Computed values

compound	symmetry	case	theory	average volume per atom [Å^3/atom]	observed
rhombohedral Zn3InGaSe6	R3m	-	GAM	26.5	-
tetragonal Hf2Mo	I4/mmm	-	DFT-r2SCAN	19.9	-
Sn2GeSi	C2	+1.2% uniaxial strain along [100]	DFT-r2SCAN	27.8	-
RuIr5	Cmmm	-	DFT-r2SCAN	14.1	-
orthorhombic Hf3Nb2In3	Immm	-	DFT-r2SCAN	20.6	-
tetragonal La12MgAl3	P4/mmm	-	DFT-r2SCAN	31.7	-
monoclinic Sr3Ge4P6	P21/m	-	DFT-r2SCAN	23.8	-
CaFe5(O2)(PO4)5	P-1	-	r²SCAN+U	11.5	-
hexagonal RbInAsH	P63mc	-	DFT (LDA)	24.7	-
tetragonal TiPd3	I4/mmm	-	r²SCAN+SOC	14.8	TiPd3 (Pm-3m): volume = 13.94 Å³/atom (diffraction)
rhombohedral RbZn2In2F7	R32	-	DFT-r2SCAN	19.7	-
Pb5SnO8	P21212	-	r²SCAN+rVV10	17.6	-
monoclinic Cs3Rb2NpS6	C2/m	-	r²SCAN+rVV10	33.7	-
tetragonal Hf4NiSi	I422	-	DFT-r2SCAN	18.2	-
monoclinic Zn2MoO4	C2/c	-	DFT-r2SCAN	13.3	-
orthorhombic Zn5Ir6Al	Immm	-2% uniaxial strain along [100]	DFT-HSE06	13.4	-